Computed values

Formula; Symmetry; System; experiment; Functional; Result
LaCu2In; Fm-3m; -3% uniaxial strain along [111]; -; DFT-PBEsol; lowest optical phonon at the zone centre (negative if imaginary) 81.54 cm⁻¹
Cd3 S2 Se2 Zn1; Pmm2; -; -; DFT-r2SCAN; volume 25.5 Å³ per atom
lanthanum gallate; I4/mcm; -; -; DFT-r2SCAN; formation energy -2.96 eV per atom
Ir1 Ru1 V2; I4/mmm; -; -; DFT-PBE; "density 11.89 g/cm³; energy above competing phases 58 meV/atom; cohesive energy 6.54 eV/atom; states at Fermi level 1.38 per eV per atom"
CsYCdSe3; Cmcm; -; optical gap = 2.54 eV (for light along the 11.1 Å axis, at an unstated temperature, by optical absorption, on a single crystal); HSE06@PBE; calculated smallest direct gap 2.946 eV
CaNi2MnO6; C2; -; -; DFT-r2SCAN; "largest atomic moment 2.50 μB; magnetisation 0.00 T; lead of parallel spins over the best other order -23 meV per magnetic atom"
NiF3; R-3; -; -; r2SCAN+U; "density 4.48 g/cm³; energy above competing phases -97 meV/atom"
antimony(III) oxyfluoride; R3; -; -; PBE+D3; magnetic moment 0.00 μB per atom